crystal, space group, case, functional, remark, result, experiment
La5Y3Sb8, R-3m, under biaxial strain of +2.25% in the (0001) plane, PBEsol, -, volume per atom 32.3 Å3/atom, -
BeZnSb4, P41, temperature: 300, "derived from AMSET without the carriers' screening of phonons (r²SCAN's bands fitted to HSE06's, with spin-orbit coupling), and from the phonons' Boltzmann equation (r²SCAN)", -, "figure of merit zT at 600 K and optimal electron doping, with κl scaled from its 300 K value 1.04", -
Cu2Ga2Se3S, C2, "Mg_Ga, optimal growth conditions for forming the defect", r²SCAN with HSE06 band edges, -, formation energy ΔEf with the Fermi level at the center of the bandgap 0.19 eV, -
RbRhNpS3, P21/m, -, r²SCAN+rVV10, -, avg. Bader vol. (Rb) 27.0 Å³; avg. Bader vol. (Rh) 17.8 Å³; avg. Bader vol. (Np) 19.4 Å³; avg. Bader vol. (S) 28.8 Å³, -
MoGeSi, C2/c, -, r2SCAN, -, volume per atom 14.2 Å3/atom, -
CsBiZn2Cl8, R-3, -, r²SCAN+rVV10 shifted to the HSE06 gap, -, ordinary refractive index at 589 nm 1.92; refractive index along the c axis at 589 nm 1.94, -
RbTlCaCl4, I4mm, -, r²SCAN+rVV10, -, Rb 4p electron count per atom (filled states) 6.0; band center ε_4p − E_VBM of occupied Rb states -8.67 eV; Tl 6s electron count per atom (filled states) 2.0; band center ε_6s − E_VBM of occupied Tl states -2.79 eV; Tl 6p electron count per atom (filled states) 0.6; Cl 3p electron count per atom (filled states) 5.7, -
WIr2, Cmcm, -, r2SCAN, -, "transport spin polarization (negative if minority spins dominate) 0.00 %; min. plasma freq. over all directions 2.69 eV; plasma frequency maximized over polarization directions 6.08 eV; resistivity–mean free path product 12.7 10⁻¹⁶ Ω m²; minimum ρλ over the transport axes 7.1 10⁻¹⁶ Ω m²; resistivity × electron MFP, worst axis 30.9 10⁻¹⁶ Ω m²", -
V4Ir2CN, P-3m1, -, r2SCAN, -, N 2p electron count per atom (filled states) 4.1; occupied N 2p band center relative to the Fermi level -6.87 eV, -
CuNbO3, P21/c, "(001) biaxial strain, ε∥ = +2%, ε⊥ = 0", HSE12s, -, calculated bandgap 2.19 eV, "unstrained CuNbO3 (monoclinic, C2/m): band gap 2.0 eV"
Ba2Rh6SnAs, R-3, -, r2SCAN, -, avg. Bader vol. (Ba) 25.9 Å³; avg. Bader vol. (Rh) 19.6 Å³; avg. Bader vol. (Sn) 23.1 Å³; avg. Bader vol. (As) 17.9 Å³, -
Sr2GeSe4, Ama2, H_i, DD-RSH-CAM, -, (+1/-1) level relative to the valence band maximum 2.36 eV; (+1/-1) level's depth below the conduction band minimum 0.93 eV, -
PdCu6Zn, P-6m2, -, r2SCAN, -, stiffness coefficient c11 235 GPa; stiffness coefficient c12 139 GPa; stiffness coefficient c13 102 GPa; stiffness coefficient c33 272 GPa; stiffness coefficient c44 41.8 GPa, -
JBW zeolite SiO2, -, "N_O (site 2 of 4), 1 out of 24", GW (G0W0 from r²SCAN), doubtful, calculated max. energy gap near EF 4.762 eV, undoped SiO2 (phase not stated): band gap 9.0 eV (indirect)
Li2Tl3MoF9, P-3m1, -, HSE06, -, largest unsigned sphere-projected magnetic moment among molybdenum sites 1.12 Bohr magnetons, -
Ca2SnO4, Pbam, -, r2SCAN, -, volume per atom 13.0 Å3/atom, volume 13.02 Å³/atom (diffraction)
C5H11IN2OS, P-1, -, r²SCAN+rVV10, -, hole effective mass mh* at 4° from the b* axis 3.6 m_e; hole eff. mass (13° from c) 10 m_e; hole effective mass at 13 degrees from the crystallographic a direction 41 m_e, -
Sr3VBr8, C222, -, r²SCAN+U+rVV10, -, avg. Bader vol. (Sr) 19.4 Å³; avg. Bader vol. (V) 12.7 Å³; avg. Bader vol. (Br) 43.0 Å³, -
CaCu2SnS4, I-42m, -, r2SCAN, -, S quadrupolar coupling constant CQ (absolute value) 19.7 MHz; maximum sulfur nuclear quadrupole resonance (NQR) frequency 10.6 MHz, -
BaFeCoO6, P312, at 1.5 GPa, HSE06, -, magnetic moment 0.56 μB/atom, -
Al3PAsSb, C2221, -, AM05, -, formation energy -0.31 eV per atom, -
hexagonal Tm(0001) on a rhombohedral RbHoO2(0001) substrate, -, -, r²SCAN+rVV10, -, minimum interfacial distance 4.62 angstrom; interface dipole 2.04 eV, -
Rb2PbBr4, C2/m, -, PBEsol+D3, doubtful: it includes the strain energy of another functional's geometry, formation energy -1.64 eV per atom, -
CdInAlGeP4, I-4, -, HSE06, -, calculated bandgap 2.21 eV, -
Cs2RbTaTe4, I-42m, -, r²SCAN+rVV10, -, volume per atom 45.0 Å3/atom, -
burpalite (Na2CaZrSi2O7F2), -, "V_O, 4e site at (0.13, 0.52, 0.23), most favorable growth conditions for the defect", r²SCAN with HSE06 band edges, further charges may be stable, defect formation energy at the valence band maximum (q = +2) -6.27 eV; defect formation energy at the valence band maximum (q = +1) -2.12 eV; defect formation energy at the valence band maximum (q = 0) 1.12 eV, -
Cs4ZrO4, P21/c, 300 K, r²SCAN+rVV10, -, frequency ω at which the normalized cumulative κL of 100 nm grains reaches 50% 28 cm⁻¹; frequency ω at which the normalized cumulative κL of 100 nm grains reaches 90% 266 cm⁻¹, -
Ge7SSe3Te3, Cm, "Bi_Ge (site 2 of 7), 1 out of 28", r²SCAN+SOC, doubtful: it includes the strain energy of another functional's geometry, substitutional energy 0.56 eV, -
Ag2SnF8, C2/m, -, r2SCAN, -, Vzz at the Ag nucleus 19.6 ×10²¹ V/m²; asymmetry parameter η of the Ag EFG tensor 0.33; Vzz at the Sn nucleus 4.34 ×10²¹ V/m²; asymmetry parameter η of the Sn EFG tensor 0.02, -
K2LaCl5, Pnma, 300 K, r²SCAN+rVV10, -, a-axis phonon thermal conductivity κph 0.69 W/mK; phonon thermal conductivity along b 0.93 W/mK; κL along c 0.68 W/mK, -
Ca2Pt2In3Sn, Cm, -, r2SCAN, -, stiffness coefficient c44 62.8 GPa; stiffness coefficient c55 41.6 GPa; stiffness coefficient c66 32.6 GPa; stiffness coefficient c15 0.7 GPa; stiffness coefficient c25 1.8 GPa; stiffness coefficient c35 -0.3 GPa, -
Sc4AuC2Sb, P-6m2, -, r2SCAN, -, stiffness coefficient c11 192 GPa; stiffness coefficient c12 69.0 GPa; stiffness coefficient c13 73.1 GPa; stiffness coefficient c33 168 GPa; stiffness coefficient c44 53.0 GPa, -